Calculated properties

[rev-vdW-DF2] WS2, ultrathin sheet, 2L, θ = 180°, S atop S: calculated min. direct gap = 1.897 eV
[PBEsol] pyrite-type CuSe2: volume per atom = 18.4 Å^3/atom; vs expt.: CuSe2 (Pnnm): volume 19.43 Å³/atom (diffraction)
[r2SCAN] lithiowodginite (LiTa3O8): crystal density = 8.19 g/cm3, E_hull (compound itself excluded from the hull) = -10 meV/atom, cohesion energy = 7.05 eV per atom
[r2SCAN+rVV10] BaAg2Se2 in P-3m1: crystal density = 6.48 g/cm3, E_hull (compound itself excluded from the hull) = 18 meV/atom, cohesion energy = 3.82 eV per atom
[r2SCAN+rVV10] Cs2LiScCl6 in P-3m1: ΔHf = -2.46 eV per atom
[PBE] HfSnS4(100) slab in P21, 18.6 Å slab (remark: doubtful: it includes the strain energy of another functional's geometry): surface energy per unit area = 0.38 J/m2
[r2SCAN] Hg2Tl in P6222: crystal density = 12.08 g/cm3, E_hull (compound itself excluded from the hull) = 10 meV/atom, cohesion energy = 1.02 eV per atom, DOS at EF = 0.35 per eV per atom
[r2SCAN+rVV10] Al(N3)Cl2 in P-1: crystal density = 2.38 g/cm3, cohesion energy = 4.20 eV per atom
[PBEsol] CdPbSe2 in P-4m2 (remark: doubtful): orientationally averaged electronic relative permittivity εr,∞ = 8.110, n∞ (orientational average) = 2.848
[PET-OMAD-S (machine-learned potential)] MgGeN2 in I-42d: Hill shear modulus = 76.63 GPa, VRH-averaged elastic modulus E = 196.6 GPa, elastic stiffness c11 = 238.2 GPa, elastic stiffness c12 = 94.95 GPa, elastic stiffness c13 = 131.6 GPa, elastic stiffness c33 = 172.4 GPa
[r2SCAN+U] CsWF6 in P-1: ΔHf = -2.97 eV per atom; vs expt.: CsWF6 (phase not stated): formation enthalpy -2253 kJ/mol (single crystal)
[PBEsol] TaSi2C3 in I-4m2: bulk modulus B0 = 212 GPa
[r2SCAN] Tb3NbO7 in Cmcm: degree of elongation of the equilibrium particle shape = 1.16, flatness of the Wulff polyhedron = 1.12, fraction of the Wulff shape covered by the predominant {hkl} family = 57 %, mean specific surface energy of the Wulff polyhedron = 1.03 J/m2, formation energy of a 5 nm nanoparticle = -3.514 eV per atom, sphericity of the Wulff shape = 0.86
[r2SCAN] YIrC2 in P4/nmm: magnetization M = 0.00 μ_B/atom
[PBE] OsSi in Pm-3m: ΔHf = -0.33 eV per atom; vs expt.: OsSi (P213): formation enthalpy -65.2 kJ/mol, or -0.338 eV/atom (298 K)
[rev-vdW-DF2] S8O in Pca21: magnetization M = 0.00 μ_B/atom